Q: What does an estimate of Ce³⁺'s light (PBEsol ΔSCF and a learned potential's force constants) give for Ca14Ac7P6NI28 (P3) (site: Ac1)?
A: The estimated Ce³⁺ Stokes shift is 0.46 eV and the est. emission FWHM per band (Ce³⁺ doublet, 300 K) is 282 meV.